DFT results

C4H6CaN6O8P2 [No. 14] by r2SCAN+rVV10 => avg. Bader charge (Ca) 1.68 e, avg. Bader charge (C) 2.01 e, avg. Bader charge (P) 3.78 e, avg. Bader charge (O) -1.40 e, avg. Bader charge (N) -1.53 e, avg. Bader charge (H) 0.52 e
NiTa3S6 [P6322], (0001) surface, ending in half a plane of Ni over 3 S by DFT-r2SCAN => vacuum work function 4.82 eV
Ga3AuPd [No. 71] by DFT-r2SCAN => theoretical band gap with SOC 0.00 eV
Pb2RbCsSTe2 [No. 8], strained +1.8% in shear between [001] and [010] by r2SCANh => theoretical E_gap 1.52 eV
BaSr2RuO5 [Immm] by DFT-r2SCAN => 11 component of the elastic stiffness tensor in Voigt notation 271 GPa, 12 component of the elastic stiffness tensor in Voigt notation 49.0 GPa, 13 component of the elastic stiffness tensor in Voigt notation 65.9 GPa, 22 component of the elastic stiffness tensor in Voigt notation 203 GPa, 23 component of the elastic stiffness tensor in Voigt notation 66.6 GPa, 33 component of the elastic stiffness tensor in Voigt notation 234 GPa
Y6SeO12 [R-3], Ca on Y's site by DFT-HSE06 => E(-/+) - E_VBM 0.97 eV, E_CBM - E(-/+) 2.94 eV
Zn2Ir2Co2TaTi [No. 115] by DFT-r2SCAN => 5d-projected electron count per Ir site in the occupied bands 8.1, centroid of the occupied Ir 5d PDOS (EF = 0) -3.29 eV, 3d-projected electron count per Zn site in the occupied bands 9.9, centroid of the occupied Zn 3d PDOS (EF = 0) -7.18 eV
3R-tungsten(IV) sulfide [No. 160], uniaxial [11-20] strain of -0.5% by r2SCAN+D3(BJ) => atomic volume 17.9 Å³ per atom; vs experiment: unstrained WS2 (R3m): volume 17.74 Å³/atom (diffraction)
BiCa8As5 [No. 82] by r2SCAN+rVV10 => N(EF) 0.62 per eV per atom
Ca4Cu3Au [Pmm2] by DFT-r2SCAN (remark: metallic, and in good metals electrons carry most of the heat) => K/G 2.09, longitudinal acoustic velocity 3.87 km/s, sound velocity vT (shear mode) 2.09 km/s, mean sound speed 2.33 km/s, T_Debye 241 K, minimum lattice thermal conductivity κ_min 0.54 W/(m·K)
monoclinic samarium oxymolybdate by DFT-r2SCAN => samarium phonon band centre 138 1/cm, molybdenum phonon band centre 285 1/cm, oxygen phonon band centre 430 1/cm
In3F5 [No. 6] by r2SCAN+rVV10 => modulus of elasticity in shear 21 GPa, Young's modulus 56 GPa
PbPtCa [No. 62] by DFT-r2SCAN => Ca 3d PDOS at EF (states/eV/Ca atom) 0.31, Pt 5d PDOS at EF (states/eV/Pt atom) 0.26, Pb 6s PDOS at EF (states/eV/Pb atom) 0.048, Pb 6p PDOS at EF (states/eV/Pb atom) 0.66
ordered YMg0.5Zn3.5 [No. 115] by DFT-r2SCAN => bulk modulus B0 76 GPa
a-SiO2–B2O3–SrO (90.7 mol% SiO2, 3.1 mol% B2O3, 6.2 mol% SrO) by r2SCAN with HSE06's shift (remark: a learned potential made the glass) => theoretical Tauc-plot optical bandgap 7.261 eV, n at 633 nm 1.483
SnGa3Zn4La2 [No. 115] by DFT-r2SCAN => resistivity–mean free path product along the worst axis 34.2 ×10⁻¹⁶ Ω m²
cubic perovskite strontium metagermanate, structure from r2SCAN relaxation by RPA => bulk modulus B0 209 GPa; vs experiment: bulk modulus 194 GPa (powder X-ray diffraction in a diamond anvil cell)
Sr3NaSb2H [No. 71] by r2SCAN+rVV10 => Vzz(Na) -0.27 ×10²¹ V/m², quadrupole asymmetry parameter for sodium 0.66, magnitude of CQ(Na) 0.689 MHz, highest NQR transition frequency for Na 0.368 MHz, Vzz(Sb) 4.97 ×10²¹ V/m², quadrupole asymmetry parameter for antimony 0.56
Ni4TiZr2Sb4 [No. 121], T/K = 300 by DFT-r2SCAN => κL along a 8.3 W/(m·K), b-direction phonon thermal conductivity kph 8.3 W/(m·K), c-axis lattice thermal conductivity 7.7 W/(m·K)
SnZr5Sb3 [No. 193] by DFT-r2SCAN => Zr 4d PDOS at EF (states/eV/Zr atom) 0.95, Sn 5s PDOS at EF (states/eV/Sn atom) 0.011, Sn 5p PDOS at EF (states/eV/Sn atom) 0.21, Sb 5s PDOS at EF (states/eV/Sb atom) 0.015, Sb 5p PDOS at EF (states/eV/Sb atom) 0.16
AlRhRuTi [No. 216] by DFT (LDA) (remark: without LO-TO splitting) => highest-frequency Γ mode without LO–TO splitting 335 1/cm
BaAg2SnSeS3 [P1] by r2SCAN with spin–orbit coupling (remark: The undoped crystal's own electrons and holes change the coefficient by 10 μV/K or more up to 10¹⁸ per cm³ at 900 K, and the second set's often at heavier doping and lower temperature too. Those values hang on the gap, and on giving electrons and holes the same relaxation time. r2SCAN usually makes a gap too narrow. HSE06 gives these bands a gap of 1.21 eV) => ratio of electrical conductivity to relaxation time at 600 K without doping 0.0037 ×10¹⁸ per Ω m s, ratio of electrical conductivity to relaxation time at 900 K without doping 0.058 ×10¹⁸ per Ω m s
antimony(III) azide (Sb(N3)3) [No. 2] by r2SCAN+rVV10 shifted to the HSE06 gap => principal refractive index at 589 nm (33° from a) 2.02, RI at 589 nm (53° from the c axis) 2.30, principal refractive index at 589 nm (24° from b) 2.42
GaSbO3 [No. 62] by HSE06+D3 => theoretical minimum direct band gap 3.74 eV, theoretical band gap with SOC 3.45 eV, mass per unit volume 6.11 g/cm^3, formation energy ΔEcp relative to the most competing phases 150 meV per atom